PET-MAD-S 1.6 (machine-learned potential) predicts that C8H4N2 (No. 14) (remark: doubtful: it includes the strain energy of another functional's geometry) has an enthalpy of formation of 0.1 eV/atom.

r²SCAN+rVV10 predicts that Cs2K2HgAs2 (R-3m) has a m_e* in the ab plane of 0.31 mₑ and a c-axis electron effective mass of 0.36 mₑ.

DFT-r2SCAN gives O12 Te1 Y6 (No. 148) (at 600 K) a median mean free path of heat carriers of 19 nm, a median group velocity v_g of the heat carriers of 3.5 km/s and a median relaxation time of heat-carrying phonons of 5.5 ps.

DFT-r2SCAN predicts that VCoPd6 (P4/mmm) has a shear modulus of 64.3 GPa, a Young modulus of 173 GPa, a Poisson's ratio σ of 0.34, a volumetric mass density of 10.8 g/cc, an inverse volume compressibility of 183 GPa and an elastic anisotropy index Aᵁ of 1.3.

r²SCAN with HSE06 band edges gives interstitial P in alpha-Si3N4 (P31c) (remark: further charges may be stable) a (0/-) thermodynamic transition level above the valence band edge of 3.51 eV, a (0/-) thermodynamic transition level below the conduction band edge of 2.63 eV, a (-/3-) thermodynamic transition level above the valence band edge of 4.92 eV and a (-/3-) thermodynamic transition level below the conduction band edge of 1.21 eV.

PBEsol+DMFT at 600 K predicts that RuOs2O6 (P42/mnm) (double counting: following, bands: pbesol, kelvin: 600) has a relative DMFT spectral weight of the magnetic ions at the poorer gap edge (taken as 0 for no gap or a gap set by a wide band) of 0.00 %.

G₀W₀@r²SCAN gives O6 Te1 W1 (No. 148) a theoretical E_g^G₀W₀ of 3.65 eV.

r²SCAN+U+rVV10 gives Cl6 Cr1 Cs1 Pb1 (No. 149) a m_e* of 21.00 mₑ.

r²SCAN+U gives chromium tantalate (CrTaO4) (No. 109) (remark: without LO-TO splitting) a highest-frequency Γ mode without LO–TO splitting of 858 cm^-1.

r²SCAN+rVV10 predicts that As8 Ga31 Sb24 Ti1 (No. 1) (remark: the magnetic order is undecided) has a net magnetization of 0.0 μB/atom.

DFT-r2SCAN gives Ag1 Au3 Ba4 (No. 25) a 5d-projected local density of states at the Fermi level per eV per barium atom of 0.96, a 4d-projected local density of states at the Fermi level per eV per silver atom of 0.026 and a 5d-projected local density of states at the Fermi level per eV per gold atom of 0.039.

Boltzmann equation in the hybrid HSE06 gives Bi2NiO6 (P42/mnm) a wave-like tunneling fraction of κ_L at 300 K from the Boltzmann transport equation with HSE06 of 2.32 % and a mean relative phonon linewidth at 300 K (BTE, HSE06) of 1.24 %.

DFT-r2SCAN predicts that ScMnCu4Ga2 (P4/mmm) has a 3d-projected local density of states at the Fermi level per eV per scandium atom of 0.60, a 3d-projected local density of states at the Fermi level per eV per manganese atom of 0.40, a 3d-projected local density of states at the Fermi level per eV per copper atom of 0.081, a 4s-projected local density of states at the Fermi level per eV per gallium atom of 0.028 and a 4p-projected local density of states at the Fermi level per eV per gallium atom of 0.28.

DFT-HSE06 predicts that CB electrons in pyrochlore terbium titanate has a Seebeck coefficient S at T = 600 K and doping concentration 1e+18 cm⁻³ of -693 uV/K, a Seebeck coefficient S at T = 600 K and doping concentration 1e+19 cm⁻³ of -495 uV/K, a Seebeck coefficient S at T = 600 K and doping concentration 1e+20 cm⁻³ of -306 uV/K and a Seebeck coefficient S at T = 600 K and doping concentration 1e+21 cm⁻³ of -162 uV/K.

DFT-r2SCAN predicts that B2 V4 Zr1 (No. 65) has a g(E_F) of 0.51 per eV per atom.

r²SCAN+rVV10 gives Bi14SnTcAs8S12 (P3m1) a cell volume per atom of 26 Å³/atom.

DFT-r2SCAN predicts that Ag1 Ca1 O4 V1 (No. 62) has a highest polar LO phonon frequency of 914 cm^-1.

r²SCAN+U gives Cu3 O4 Pd1 (No. 65) a maximum zone-center phonon frequency without the nonanalytic correction of 651 cm^-1.

r²SCAN+U gives Li3W(PO4)2 (C2/m) a shortest P–O bond length of 1.50 angstrom, a shortest Li–O bond length of 1.92 angstrom and a shortest W–O bond length of 2.13 angstrom.

DFT-r2SCAN gives Cu6 O8 Ta1 (No. 97) a cell volume per atom of 13 Å³/atom.

DFT-HSE06 predicts that manganese carbodiimide (MnCN2) (No. 194) has a theoretical energy band gap of 3.3 eV. Experimentally, MnCN2 (R-3m) has a band gap of 3.4 eV (powder, 295 K, N K-edge X-ray emission and absorption).

DFT-r2SCAN predicts that a Ta1 Ti1 W2(110) slab (No. 216) (9.0 Å film) has a surface energy σ of 2.7 J/m^2.

DFT-r2SCAN predicts that a β1-NiZn(100) slab (No. 123) (no spin) has a vacuum work function of 4.0 eV.

r²SCAN+rVV10 gives Rb2 Se6 Sn1 U2 (No. 12) a principal EFG component V_zz at the Rb site of -4.01 ×10²¹ V/m², an EFG asymmetry (Rb) of 0.42, an unsigned quadrupole coupling constant (QCC) of Rb of 12.9 MHz, a highest nuclear quadrupole resonance frequency of rubidium of 6.65 MHz, a principal EFG component V_zz at the Sn site of -2.01 ×10²¹ V/m² and an EFG asymmetry (Sn) of 0.34.

r²SCAN+rVV10 with HSE06 band edges gives orthorhombic SrCaGe (001) with a hexagonal CdSe (10-10) overlayer a barrier height for holes going from the film to the substrate of -1.66 eV and a barrier height for electrons going from the substrate to the film of -1.06 eV.

r²SCAN with HSE06 band edges gives Cd vacancy in rock-salt CdS (Fm-3m) (in the growth that favours it most) (remark: further charges may be stable) a defect formation energy at the valence band maximum (q = +4) of -0.35 eV, a defect formation energy at the valence band maximum (q = +2) of 0.23 eV, a defect formation energy at the valence band maximum (q = +1) of 1.23 eV, a defect formation energy at the valence band maximum (q = 0) of 1.72 eV and a defect formation energy at the valence band maximum (q = -2) of 2.73 eV.

DFT-r2SCAN predicts that Ba1 Np1 O8 P2 (No. 15) has an rms displacement of Ba along the a axis at 298 K of 0.086 angstrom, an rms displacement u_rms of Ba along [010] at T = 298 K of 0.121 angstrom, a root-mean-square displacement of barium along the c axis at 298 K of 0.123 angstrom, an rms displacement of Np along the a axis at 298 K of 0.076 angstrom, an rms displacement u_rms of Np along [010] at T = 298 K of 0.070 angstrom and a root-mean-square displacement of neptunium along the c axis at 298 K of 0.077 angstrom.

r²SCAN+U+rVV10 predicts that Br6 Ni1 Zr1 (No. 162) has a Weiss temperature of -5.2 K.

DFT-r2SCAN gives Ba1 Mg1 S3 Zn1 (No. 63) (at 300 K) a phonon thermal conductivity along the a axis of 2.6 W/mK, a κ_ph ∥ b of 1.7 W/mK and a lattice thermal conductivity κ_l in the c direction of 1.3 W/mK.

DFT-r2SCAN predicts that Ba2 Cu2 Pa1 S5 (No. 12) has an enthalpy of formation of -1.7 eV/atom.

r²SCAN+rVV10 predicts that Ba2RhInN (P4/mmm) has a net magnetization of 0.0 μB/atom.

HSE06 + spin-orbit coupling gives CB electrons in ordered Sr0.5Ca0.5SnTe2 (No. 10) a peak τ-scaled power factor σS²/τ at 300 K of 8.8 ×10¹⁰ W/(m K² s), a peak τ-scaled power factor σS²/τ at 600 K of 27 ×10¹⁰ W/(m K² s) and a peak τ-scaled power factor σS²/τ at 900 K of 53 ×10¹⁰ W/(m K² s).